crystal & space group & system & measured & method & result \\
\hline
rhombohedral Ba$_{2}$Pd$_{6}$SiAs & R$\bar{3}$m, #166 & - & - & r2SCAN & bulk modulus 94 GPa \\
monoclinic ordered Mg$_{0.8}$Zn$_{0.2}$Se$_{0.2}$Te$_{0.8}$ & Cm, #8 & (001) plane strained biaxially by +1.5% & - & r2SCAN & energy relative to the unstrained cell 2.435 meV/atom; mean in-plane stress, positive in tension 0.828 GPa \\
Ga4N3P & Amm2 & - & - & PET-OMat-S (machine-learned potential) & shear modulus (Hill average) 76.90 GPa; Young's modulus (Hill average) 191.0 GPa; Poisson's ratio (Hill average) 0.242; Vickers hardness (empirical estimate) 11.61 GPa; longitudinal speed of sound in a polycrystal 6.551 km/s; transverse speed of sound in a polycrystal 3.823 km/s \\
trigonal AlB$_{2}$NSb$_{2}$ & P3m1, #156 & - & - & PET-MAD-S 1.6 (machine-learned potential) & volume 15.9 Å³ per atom \\
monoclinic calcium pyroborate & P2$_{1}$/c, #14 & - & - & r2SCAN & calculated least direct gap 5.49 eV \\
L21 Co$_{2}$FeAl & - & - & CoFe0.5Al0.5 (Pm-3m): ordered moment = 2.68 μB (film, 10 nm, for Fe, 300 K, XMCD sum rules) & PBEsol+SOC & density of states within about 0.4 eV of the Fermi level 0.488 states/eV per atom; largest spin moment on one atom 2.692 μB; largest orbital moment on one atom, in size 0.050 μB \\
cubic holmium hydride oxide & F$\bar{4}$3m, #216 & - & - & r2SCAN & shear modulus 84.6 GPa; Young's modulus 212 GPa; Poisson ratio 0.25; density 8.44 g/cm³; hydrostatic bulk modulus 142 GPa; universal anisotropy index 0.02 \\
hexagonal intermetallic CaRhSn & P$\bar{6}$2m, #189 & - & - & r2SCAN & states at the Fermi level per eV per atom of its element (Ca 3d) 0.24; states at the Fermi level per eV per atom of its element (Rh 4d) 0.45; states at the Fermi level per eV per atom of its element (Sn 5s) 0.055; states at the Fermi level per eV per atom of its element (Sn 5p) 0.54 \\
orthorhombic cesium potassium lutetium arsenide (Cs$_{2}$KLuAs$_{2}$) & Ibam, #72 & - & - & r2SCAN+rVV10 & hole mass (along c) 0.48 m_e; hole mass (along a) 1.8 m_e \\
monoclinic ScIBr & P2$_{1}$/m, #11 & - & - & r2SCAN+rVV10 & formation energy -1.54 eV per atom \\
orthorhombic intermetallic Sc$_{5}$MgAg$_{6}$ & Immm, #71 & - & - & r2SCAN & formation energy -0.26 eV per atom \\
cubic double perovskite strontium gallium tantalate & - & - & - & r2SCAN & shear modulus 104 GPa; Young's modulus 262 GPa; Poisson ratio 0.26; density 7.05 g/cm³; hydrostatic bulk modulus 183 GPa; universal anisotropy index 0.04 \\